We ran r²SCAN on CoCuPd8 (#65) and found that its volume is 14.3 Å³ per atom.
When Ag3Ba2Bi4Y (#115) is calculated with r²SCAN+rVV10, the volume is 30.7 Å³ per atom.
When In3RuY10 (#194) is calculated with r²SCAN, the volume is 28.9 Å³ per atom.
When Ba3In3Sn (#12) is calculated with r²SCAN, the volume is 37.9 Å³ per atom.
When uranium monosilicide (USi) (#62) is calculated with SevenNet-l3i5 (machine-learned potential), the volume is 19.4 Å³ per atom.
When CsInTe2 (#15) is calculated with r²SCAN+rVV10, the volume is 42.9 Å³ per atom. Measurements on CsInTe2 (C2/c) find a volume of 42.56 Å³/atom (293 K, diffraction).
We ran MACE-MPA-0 (machine-learned potential) on SiTa8 (#139) and found that its volume is 17.6 Å³ per atom.
When CrI6K2Tl (#148) is calculated with r²SCAN+U+rVV10, the volume is 40.6 Å³ per atom.